Calculated properties

We ran DFT-HSE06 on tetragonal NbZnPt₂ (P4/mmm, #123) (remark: without LO-TO splitting) and found that its highest-frequency Γ mode without LO–TO splitting is 228 1/cm.
We ran DFT-r2SCAN on FrBe2BO3F2 (R32) (+1% biaxial strain in the (0001) plane) (remark: without LO-TO splitting) and found that its highest-frequency Γ mode without LO–TO splitting is 1270 1/cm.
We ran DFT-r2SCAN on κ-Ga₂O₃ (remark: without LO-TO splitting) and found that its highest-frequency Γ mode without LO–TO splitting is 776 1/cm. As measured, Ga2O3 (orthorhombic kappa (epsilon), Pna21) has a highest zone-centre phonon of 782.3 cm⁻¹ (film, 293 K, polarized micro-Raman).
We ran DFT-r2SCAN on hexagonal Pb₅V₃O₁₂Cl (P6₃/m, #176) (remark: has imaginary modes; without LO-TO splitting) and found that its highest-frequency Γ mode without LO–TO splitting is 872 1/cm.